At the PBEsol+DMFT level, hexagonal MoP shows a γ of 2.010 mJ/(mol K²). Experiment gives MoP (P-6m2) a Sommerfeld coefficient of 2.38 mJ/(mol K²) (from the heat capacity, on a single crystal). At the r2SCAN level, Ca2RuGe2 (C2/m) shows an energy above the ground-state hull of 36 meV per atom, a cohesion energy of 4.27 eV per atom, a N(E_F) of 0.54 per eV per atom, an unrenormalized Sommerfeld coefficient γ_0 of 6.35 mJ/(mol K²) and a mass density of 5.01 g/cm³. According to PBEsol, harmonic, Tc2PdPt8 (C2/m) (element: Pt) has an upper bound over lower bound of the lowest phononic bandgap from DFT-PBEsol (taken as 1 without a gap) of 1, a zero-point vibrational energy calculated with PBEsol of 26.6 meV per atom, a vibrational entropy at 298 K (PBEsol) of 397 J/(mol K), a normalized first moment of the Pt partial phonon DOS (PBEsol) of 131 1/cm, a Pt-sublattice mean force constant with the PBEsol functional of 214 N/m and a Pt RMS thermal displacement per Cartesian direction at 0 K from PBEsol of 0.02729 Å. According to r2SCAN, Nb3Cr3N (Fd-3m) has an energy above the ground-state hull of 107 meV per atom, a cohesion energy of 5.28 eV per atom, a N(E_F) of 0.69 per eV per atom, an unrenormalized Sommerfeld coefficient γ_0 of 11.34 mJ/(mol K²) and a mass density of 7.92 g/cm³. According to PBEsol+DMFT, corundum-type V2O3 (R-3c) (uniaxial [11-20] strain of +2%) has a γ of 75.35 mJ/(mol K²). At the r2SCAN level, Sr2Ca3Pd2 (C2/m) shows an energy above the ground-state hull of 23 meV per atom, a cohesion energy of 3.01 eV per atom, a N(E_F) of 0.43 per eV per atom, an unrenormalized Sommerfeld coefficient γ_0 of 7.07 mJ/(mol K²) and a mass density of 3.68 g/cm³. According to r2SCAN, Zr2Ti3Cu2 (R3m) has an energy above the ground-state hull of 75 meV per atom, a cohesion energy of 4.78 eV per atom, a N(E_F) of 0.67 per eV per atom, an unrenormalized Sommerfeld coefficient γ_0 of 10.99 mJ/(mol K²) and a mass density of 6.20 g/cm³. According to r2SCAN+U, Mg2FeAsO6 (R3) has a vibrational entropy at 50 K of 3 J/(mol K), a vibrational entropy at 100 K of 21 J/(mol K), a vibrational entropy at 200 K of 83 J/(mol K), a vibrational entropy at 298 K of 145 J/(mol K), a vibrational entropy at 600 K of 290 J/(mol K) and a vibrational entropy at 1000 K of 411 J/(mol K). According to r2SCAN, EuPd2As2 (I4/mmm) has an energy above the ground-state hull of 0.0 meV per atom, a cohesion energy of 4.10 eV per atom, a N(E_F) of 0.49 per eV per atom, an unrenormalized Sommerfeld coefficient γ_0 of 5.80 mJ/(mol K²) and a mass density of 8.85 g/cm³. At the r2SCAN level, SrAg5Al2 (Immm) shows an energy above the ground-state hull of 96 meV per atom, a cohesion energy of 3.04 eV per atom, a N(E_F) of 0.41 per eV per atom, an unrenormalized Sommerfeld coefficient γ_0 of 7.76 mJ/(mol K²) and a mass density of 6.87 g/cm³. According to r2SCAN, CaBi2RuO8 (P2/m) has an energy above the ground-state hull of 94 meV per atom, a cohesion energy of 4.35 eV per atom, a N(E_F) of 0.03 per eV per atom, an unrenormalized Sommerfeld coefficient γ_0 of 0.8 mJ/(mol K²), a mass density of 7.09 g/cm³ and a formation energy with SOC of -1.297 eV per atom. At the r2SCAN level, Sr3Cu4Ge4 (Immm) shows an energy above the ground-state hull of 30 meV per atom, a cohesion energy of 3.75 eV per atom, a N(E_F) of 0.40 per eV per atom, an unrenormalized Sommerfeld coefficient γ_0 of 10.4 mJ/(mol K²) and a mass density of 5.84 g/cm³. At the r2SCAN level, LaRuGa3 (Pm-3m) shows an energy above the ground-state hull of 99 meV per atom, a cohesion energy of 4.28 eV per atom, a N(E_F) of 0.25 per eV per atom, an unrenormalized Sommerfeld coefficient γ_0 of 2.95 mJ/(mol K²) and a mass density of 7.04 g/cm³. At the r2SCAN+rVV10 level, VTeSe4 (C2/m) shows an energy above the ground-state hull of 28 meV per atom, a cohesion energy of 3.45 eV per atom, a N(E_F) of 0.18 per eV per atom, an unrenormalized Sommerfeld coefficient γ_0 of 2.52 mJ/(mol K²), a mass density of 5.54 g/cm³ and a formation energy with SOC of -0.402 eV per atom. According to PET-MAD, by thermodynamic integration, Hf5Si4 (P41212) has a melting temperature from a universal interatomic potential of 2749 K, a heat of fusion by a universal potential of 387.0 kJ/mol and a relative volume change upon melting from a universal machine-learning interatomic potential of 6.4 %. As measured, it has a melting point of 2320 °C. According to r2SCAN, Y3IrB7 (Cmcm) has an energy above the ground-state hull of 53 meV per atom, a cohesion energy of 6.38 eV per atom, a N(E_F) of 0.21 per eV per atom, an unrenormalized Sommerfeld coefficient γ_0 of 5.5 mJ/(mol K²), a mass density of 6.88 g/cm³ and a formation energy with SOC of -0.666 eV per atom. According to r2SCAN, Ba3Ga2Al4 (C2/m) has an energy above the ground-state hull of 44 meV per atom, a cohesion energy of 3.27 eV per atom, a N(E_F) of 0.52 per eV per atom, an unrenormalized Sommerfeld coefficient γ_0 of 11.07 mJ/(mol K²) and a mass density of 4.19 g/cm³. At the r2SCAN+rVV10 level, SrCa2GaN (P4/mmm) shows an energy above the ground-state hull of 92 meV per atom, a cohesion energy of 3.51 eV per atom, a N(E_F) of 0.43 per eV per atom, an unrenormalized Sommerfeld coefficient γ_0 of 5.10 mJ/(mol K²) and a mass density of 3.42 g/cm³. At the r2SCAN+DMFT at 600 K with a fixed double counting level, Ti2Co3RhIn2 (Pn-3m) (double counting: fixed, bands: r2scan, kelvin: 600) shows a share of the density of states projected onto magnetic ions at the poorer gap edge in dynamical mean-field theory (0 if there is no gap or a wide band sets it) of 0.00 % and an electronic heat capacity coefficient by DMFT of 45.6 mJ/(mol K²). According to r2SCAN, La2NiPt3Ga4 (P-4m2) has an energy above the ground-state hull of 12 meV per atom, a cohesion energy of 5.05 eV per atom, a N(E_F) of 0.69 per eV per atom, an unrenormalized Sommerfeld coefficient γ_0 of 16.2 mJ/(mol K²), a mass density of 10.43 g/cm³ and a formation energy with SOC of -0.948 eV per atom. At the PBEsol+DMFT level, Rh2CuAl4 (R-3m) shows a γ of 4.837 mJ/(mol K²). According to PBEsol+DMFT, Nb4FeCu3 (P4/mmm) (remark: doubtful: differences from other cells or methods may come from unequal k-meshes, smearings or other settings) has a γ of 25.480 mJ/(mol K²). At the r2SCAN level, Sc2FePdC (P4/mmm) shows an energy above the ground-state hull of 50 meV per atom, a cohesion energy of 5.44 eV per atom, a N(E_F) of 0.67 per eV per atom, an unrenormalized Sommerfeld coefficient γ_0 of 7.85 mJ/(mol K²) and a mass density of 5.78 g/cm³. According to r2SCAN, Ba2Pt5Si4 (C2/m) has an energy above the ground-state hull of 101 meV per atom, a cohesion energy of 5.54 eV per atom, a N(E_F) of 0.46 per eV per atom, an unrenormalized Sommerfeld coefficient γ_0 of 12.1 mJ/(mol K²), a mass density of 9.75 g/cm³ and a formation energy with SOC of -0.870 eV per atom. At the PBEsol+DMFT level, α-Sr2VO4 (I4/mmm) (biaxial ε_∥ = -1.5%, (001) plane) shows a γ of 29.302 mJ/(mol K²). According to r2SCAN, Hf (P6/mmm) has a vibrational entropy at 50 K of 6.3 J/(mol K), a vibrational entropy at 100 K of 17.9 J/(mol K), a vibrational entropy at 200 K of 33.4 J/(mol K), a vibrational entropy at 298 K of 43.0 J/(mol K), a vibrational entropy at 600 K of 60.2 J/(mol K) and a vibrational entropy at 1000 K of 72.9 J/(mol K). When Hf (hcp, P63/mmc) is measured, the standard entropy is 43.56 J/(mol K) (298.15 K). At the r2SCAN level, Y3Pd4In2 (C2/m) shows an energy above the ground-state hull of 74 meV per atom, a cohesion energy of 4.56 eV per atom, a N(E_F) of 0.59 per eV per atom, an unrenormalized Sommerfeld coefficient γ_0 of 12.42 mJ/(mol K²) and a mass density of 7.90 g/cm³. According to r2SCAN, Ti5VSe10 (P-1) has an energy above the ground-state hull of 2 meV per atom, a cohesion energy of 4.64 eV per atom, a N(E_F) of 0.32 per eV per atom, an unrenormalized Sommerfeld coefficient γ_0 of 12.0 mJ/(mol K²) and a mass density of 5.23 g/cm³. At the PBEsol+DMFT level, NiAuAg2 (R3m) shows a γ of 11.924 mJ/(mol K²). At the r2SCAN+U+rVV10 level, KMnBr3 (Pnma) shows a vibrational entropy at 50 K of 36.0 J/(mol K), a vibrational entropy at 100 K of 93.5 J/(mol K), a vibrational entropy at 200 K of 170.0 J/(mol K), a vibrational entropy at 298 K of 218.0 J/(mol K), a vibrational entropy at 600 K of 304.0 J/(mol K) and a vibrational entropy at 1000 K of 367.5 J/(mol K). According to r2SCAN, Fe5O7 (C2/m) has an energy above the ground-state hull of 131 meV per atom, a cohesion energy of 5.13 eV per atom, a N(E_F) of 0.28 per eV per atom, an unrenormalized Sommerfeld coefficient γ_0 of 7.8 mJ/(mol K²) and a mass density of 5.70 g/cm³. At the PBEsol+DMFT level, MoVS3Se (Pm) (in the HfVS3Se lattice) shows a γ of 13.644 mJ/(mol K²).